Simulation summary

Pt3LaSi (No. 99) was studied in r²SCAN (remark: metallic, and in good metals electrons carry most of the heat), where its ratio of bulk to shear moduli (K/G) equals 2.73, its longitudinal wave speed cL equals 4.18 km s⁻¹, its sound velocity vT (shear mode) equals 2.07 km s⁻¹, its average elastic wave velocity vm equals 2.33 km s⁻¹, its characteristic Debye temperature Θ equals 261 K and its theoretical minimum κL equals 0.66 W/m·K. Experiment gives it a Debye temperature of 255 K (tetragonal CePt3B-type, calorimetric, specific heat).
Within r²SCAN, AlWNb6 (No. 38) is found to have a volume of 17.4 Å³ per atom.
Within r²SCAN+U shifted to the HSE06 gap, Ru2NiSrO8 (No. 12) is found to have a theoretical onset–gap separation (E_onset − E_gap) of 0.23 eV, a lowest photon energy with direct absorption coefficient α_dir ≥ 10 μm⁻¹ of 2.93 eV, a direct absorption coefficient at 589 nm of 0.00 per μm and an ideal PCE at 0.5 μm absorber thickness (direct transitions only) of 12.6 %.
Within GLLB-SC, HfTeS4 (No. 12) is found to have a theoretical lowest direct band-gap energy E_dir of 1.826 eV.
PtIrLa (No. 187) (cell parameters taken from LaIrNi) was studied in HSE, where its DOS near EF (about ±0.2 eV) equals 0.354 states/eV per atom and its average band velocity magnitude at EF equals 3.218 10⁵ m/s.
Within r²SCAN, the (10-10) face of AlGaSr (No. 187) (top layer half a plane of Sr, then Ga and, on the other side, top layer half a plane of Sr, then Al) is found to have an avg. surface energy γs of 1.14 J/m2 and a mean direction-averaged surface stress (tensile positive) of -0.2 N/m.
Within r²SCAN, B-Nb2O5 (C2/c) is found to have an explicit (electron-phonon) part of the temperature derivative of the energy gap at room temperature of -0.43 meV/K, a fixed-lattice el-ph contribution to ΔEg(ZPR) of -486 meV and an electron-phonon renormalization of the band gap at room temperature (fixed lattice) of -554 meV.
CdMg2S3 (No. 43) was studied in r²SCAN, where its electron polaron coupling constant α equals 0.854, its polaron binding energy for electrons equals 38 meV, its conduction-band polaron mass equals 0.31 m_e, its valence-band Fröhlich constant equals 2.12, its hole polaron binding energy equals 97 meV and its average LO phonon energy equals 44 meV.
Within r²SCAN, Ga2Ag3 (No. 62) is found to have a CIELAB lightness L* of 91, an a* of 2, a yellowness (b*) of 1 and a C* of 2.
Within r²SCAN, Al7Ag5Y (No. 44) is found to have an Y 4d PDOS per atom integrated over occupied states of 2.4, a centroid of the occupied Y 4d PDOS (EF = 0) of -2.22 eV, an Ag 4d PDOS per atom integrated over occupied states of 9.7, a centroid of the occupied Ag 4d PDOS (EF = 0) of -6.10 eV, an Al 3p PDOS per atom integrated over occupied states of 2.4 and a centroid of the occupied Al 3p PDOS (EF = 0) of -3.90 eV.
Within HSE, CaTiSnP3O12 (No. 161) is found to have a theoretical energy gap of 2.52 eV.
Within DSH, YOBr (R-3m) (on the lattice of YOCl) is found to have a theoretical energy gap of 6.06 eV.